| Crystal | Space group | experiment | Method | Incompressibility [GPa] |
|---|---|---|---|---|
| Hg₇S₂Se₃Te₂ | No. 160 | - | PET-OMAD-S (machine-learned potential) | 48 |
| Sc₄GeC₂As | No. 187 | - | r2SCAN meta-GGA | 113 |
| La₆C₂SnSb | No. 225 | - | HSE03 | 67 |
| ScTaB₄ | No. 191 | - | r2SCAN meta-GGA | 252 |
| Fe₈Al₂Si | No. 12 | - | r2SCAN meta-GGA | 149 |
| FeIn₃ | No. 136 | - | r2SCAN meta-GGA | 65 |
| Ba₃Co₄Si₁₆ | No. 139 | - | r2SCAN meta-GGA | 101 |
| alpha-PbO2-type calcium chloride | - | - | r2SCAN+rVV10 | 34 |
| TiTaMoIr | F-43m | - | r2SCAN meta-GGA | 248 |
| Bi12SiO20 | I23 | bulk modulus = 63 GPa (powder, synchrotron X-ray diffraction under pressure) | DFT (PBE) | 51 |
| BaZn₂AlSi | No. 107 | - | r2SCAN meta-GGA | 59 |
| NaMgScWO₆ | No. 146 | - | r2SCAN meta-GGA | 149 |
| VCoRu2 | P4/mmm | - | r2SCAN meta-GGA | 263 |
| Bi₃InSe₆ | No. 36 | - | PET-OMat-S+D3(BJ) (machine-learned potential) | 46 |
| NaCdP | No. 216 | - | DFT (PBEsol) | 50 |
| RbAuTe2 | P4/mbm | - | r2SCAN+rVV10 | 22 |